DFT results

ScSbSe3 in R3m by hybrid DFT (HSE06) → minimum vertical separation between the two lowest conduction bands near the CBM (HSE06, up to 5 eV) 0.50 eV, HSE06-calculated limited DOS effective mass of electrons 0.68 m_e
BaHgIn intermetallic in Imm2 by DFT (r2SCAN) → volume 32.3 Å3/atom
tetragonal magnesium fluoride by DFT (PBEsol) (remark: without LO-TO splitting) → maximum zone-center phonon frequency (no LO-TO splitting) 507 cm-1 [expt.: highest zone-centre phonon = 511.2 cm⁻¹ (rutile, single crystal, 300 K, Raman spectroscopy)]
Ca (110) (Fm-3m) on a GaN (11-20) (P6_3mc) substrate by r²SCAN+rVV10 → smallest cross-interface atomic separation 2.22 Å, interface dipole -1.48 eV